r2SCAN+D4 gives Sb$_3$Se$_2$Te (P-3m1) an energy of formation of -0.2 eV per atom.

PBEsol predicts that SbZr$_5$ (Cmmm) has an energy of formation of -0.3 eV per atom.

PET-OMat-S (machine-learned potential) predicts that MgZnIn (P-6m2) has an energy of formation of 0.0 eV per atom.

r2SCAN gives EuAgP4O12 (P21/c) an energy of formation of -2.4 eV per atom.

r2SCAN gives Bi$_2$Cd$_4$O (I4/mmm) an energy of formation of -0.2 eV per atom.

r2SCAN gives Au$_2$Pd$_5$V (I4/mmm) an energy of formation of -0.2 eV per atom.

r2SCAN gives Fe$_6$SiSn (P4/mmm) an energy of formation of 0.0 eV per atom.

r2SCAN+rVV10 predicts that ClI$_2$Zr (Amm2) has an energy of formation of -1.4 eV per atom.

OFR2 gives Al$_3$CuNb$_2$ (P6$_3$/mmc) (remark: doubtful: it includes the strain energy of another functional's geometry) an energy of formation of -0.4 eV per atom.

SevenNet-0 (machine-learned potential) predicts that TiPt2Cu (I4/mmm) has an energy of formation of -0.8 eV per atom.

r2SCAN+rVV10 gives AgAs$_2$KSi (Cmme) an energy of formation of -0.3 eV per atom.

r2SCAN-L gives Na2CdGe2Se6 (Cc) an energy of formation of -0.7 eV per atom.

r2SCAN gives HfPd$_3$Zr (C2/m) an energy of formation of -0.7 eV per atom.

r2SCAN predicts that BaCuNiSi (P-3m1) has an energy of formation of -0.4 eV per atom.

PBEsol predicts that Ag$_3$Mg$_5$ (Cmmm) has an energy of formation of -0.2 eV per atom.

vdW-DF2 gives Heusler Ni2MnSn (Fm-3m) an energy of formation of 0.0 eV per atom. When it is measured, the formation enthalpy is -119 kJ/mol (by high-temperature direct reaction calorimetry).

r2SCAN gives Al$_5$C$_3$N (P6$_3$mc) an energy of formation of -0.5 eV per atom.

r2SCAN+D3(BJ)-ATM predicts that KSbO2 (C2/c) (remark: doubtful: it includes the strain energy of another functional's geometry) has an energy of formation of -1.7 eV per atom.

PET-OMat-S (machine-learned potential) gives CCaCo (P4/nmm) an energy of formation of -0.1 eV per atom.

rev-vdW-DF2 gives silicon hexaboride (SiB$_6$) (Pm-3m) an energy of formation of 0.4 eV per atom. Measurements on SiB6 (phase not stated) find a formation enthalpy of -122 kJ/mol.

MACE-MPA-0 (machine-learned potential) gives Ba4ZnO5 (I4) an energy of formation of -2.3 eV per atom.

r2SCAN predicts that AuSr$_2$Zn$_2$ (Amm2) has an energy of formation of -0.4 eV per atom.

r2SCAN+U predicts that Tl2CdMoF6 (Fm-3m) has an energy of formation of -2.2 eV per atom.

r2SCAN gives LiP3H2 (Cc) an energy of formation of -0.2 eV per atom.